First-principles data

Crystal & Space group & System & Theory & Remark & Result & experiment \\
\hline
tin(II) sulfide (SnS) & Cmc2$_1$, orthorhombic & negative charge carriers (e⁻) & r2SCAN + SOC & - & Seebeck coefficient (1e+18 cm⁻³ doping, 300 K) -379 uV/K; Seebeck coefficient (1e+19 cm⁻³ doping, 300 K) -191 uV/K; Seebeck coefficient (1e+20 cm⁻³ doping, 300 K) -68 uV/K; Seebeck coefficient (1e+21 cm⁻³ doping, 300 K) -42 uV/K & - \\
Ca$_3$SiO & Imma, orthorhombic & -2% [100] uniaxial strain & DFT-r2SCAN & - & theoretical lowest direct bandgap 0.269 eV & unstrained Ca3SiO (Imma): band gap 0.87 eV (powder, diffuse reflectance) \\
PtLi2In & P4/mmm & on the lattice of PtAu2In & DFT-HSE06 & - & theoretical band gap 0.00 eV & - \\
rubidium potassium hafnium oxide (RbKHfO$_3$) & C2/c, monoclinic & - & DFT-HSE06 & - & theoretical band gap 4.87 eV & - \\
beryllium carbide (Be$_2$C$_3$) & Pnnm, orthorhombic & +2.4% [010] uniaxial strain & DFT-r2SCAN & - & a-axis length 4.727 angstrom; unit-cell parameter b 5.608 angstrom; length of lattice vector c 3.134 angstrom; ρ 2.161 g/cm³; mean nearest-neighbour distance 1.509 angstrom; minimum first-shell distance around Be 1.812 angstrom & - \\
ScRhF6 & R-3 & holes & PBEsol on HSE06 bands + SOC & At their thermal speed the carriers would travel less than 0.5 nm between collisions, so transport in bands, which the calculation assumes, doesn't hold & highest phonon energy ħω_max 83 meV & - \\
nickel(II) thiocyanate (Ni(SCN)$_2$) & C2/m, monoclinic & at a temperature of 300 K & r2SCAN+rVV10 & - & median mean free path of heat-carrying phonons 35 nm; v$_{median}$ of heat-carrying phonons 3.4 km/s; median relaxation time of heat-carrying phonons 7.8 ps & - \\
HgSnN2 & I-42d & on the lattice of CdSnN2 & optB88-vdW & - & minimum optical phonon frequency ω$_{min}$ at the Γ point (imaginary modes negative) 56.75 cm^-1 & - \\
MgAl intermetallic & I4$_1$/a, tetragonal & - & DFT-r2SCAN & - & unscreened free-carrier plasma energy ħω_p 4.97 eV; smallest eigenvalue of the unscreened plasma frequency tensor 4.35 eV; energy of the lowest plasmon mode 13.13 eV; plasmonic FOM (−Re ε/Im ε) at 633 nm 0.72; solar absorptance of an opaque sample 24 %; T$_{vis}$ of a 10 nm film 10 % & - \\
bismuth titanium oxide (Bi$_2$Ti$_3$O$_9$) & Ima2, orthorhombic & - & r2SCAN+rVV10 & - & cell volume per atom 12.5 Å³ per atom & - \\
C5H11NO & P21/c & - & r2SCAN+rVV10 & - & formation energy from the elements -0.32 eV atom⁻¹ & - \\
mercury manganese oxide (HgMn$_3$O$_7$) & R$\bar{3}$, rhombohedral & - & r2SCAN+U & - & formation energy from the elements -1.57 eV atom⁻¹ & - \\